Computed values

Task: estimate the r2SCAN, harmonic, at constant volume result for TiTaN (P4/nmm).
Answer: harmonic heat capacity CV at 298 K (r2SCAN) 59.1 J/(mol K)

Q: What does r2SCAN, harmonic, at constant volume give for ZnH(OH) (P213)?
A: The harmonic heat capacity CV at 298 K (r2SCAN) is 58.4 J/(mol K).

Q: What does r2SCAN, harmonic, at constant volume give for Sc5Ti3N8 (R-3m)?
A: The harmonic heat capacity CV at 298 K (r2SCAN) is 294 J/(mol K).

Q: What does r2SCAN, harmonic, at constant volume give for Sc2NiCu (Pm-3m)?
A: The harmonic heat capacity CV at 298 K (r2SCAN) is 94.8 J/(mol K).

Q: What does r2SCAN+rVV10, harmonic, at constant volume give for CdP2 (Pna21)?
A: The harmonic heat capacity CV at 298 K (r2SCAN) is 65.4 J/(mol K).
In the lab, CdP2 (P43212) shows a heat capacity of 68.19 J/(mol K) (300 K).

Task: estimate the r2SCAN, harmonic, at constant volume result for TlAlAs2 (I-42d).
Answer: harmonic heat capacity CV at 298 K (r2SCAN) 92.4 J/(mol K)

Q: What does r2SCAN+rVV10, harmonic, at constant volume give for Al4GeSb2Te (I-42m)?
A: The harmonic heat capacity CV at 298 K (r2SCAN) is 180.8 J/(mol K).

Task: estimate the r2SCAN, harmonic, at constant volume result for MnCo3Ge2 (P-3m1).
Answer: harmonic heat capacity CV at 298 K (r2SCAN) 137.4 J/(mol K)

Task: estimate the r2SCAN, harmonic, at constant volume result for Zr5Ga2C3 (R-3m) (element: Ga).
Answer: harmonic heat capacity CV at 298 K (r2SCAN) 207 J/(mol K)

Task: estimate the r2SCAN, harmonic, at constant volume result for Sr2Hf7O16 (R-3).
Answer: harmonic heat capacity CV at 298 K (r2SCAN) 482 J/(mol K)

Task: estimate the r2SCAN+rVV10, harmonic, at constant volume result for Nb3Ge2 (P4/mbm).
Answer: harmonic heat capacity CV at 298 K (r2SCAN) 115.5 J/(mol K)

Task: estimate the r2SCAN+rVV10, harmonic, at constant volume result for Rb3SbSe4 (Pnma).
Answer: harmonic heat capacity CV at 298 K (r2SCAN) 193.6 J/(mol K)

Q: What does r2SCAN, harmonic, at constant volume give for Mg3Ta6O11 (P-3m1)?
A: The harmonic heat capacity CV at 298 K (r2SCAN) is 384 J/(mol K).

Task: estimate the r2SCAN, harmonic, at constant volume result for zinc-blende BeSe (F-43m).
Answer: harmonic heat capacity CV at 298 K (r2SCAN) 39.4 J/(mol K)

Task: estimate the r2SCAN+rVV10, harmonic, at constant volume result for Ca4YScN4 (P-3m1) (at: M).
Answer: harmonic heat capacity CV at 298 K (r2SCAN) 210 J/(mol K)

Task: estimate the r2SCAN+D4, harmonic, at constant volume result for SiSe (Cmc21).
Answer: harmonic heat capacity CV at 298 K (r2SCAN) 43.0 J/(mol K)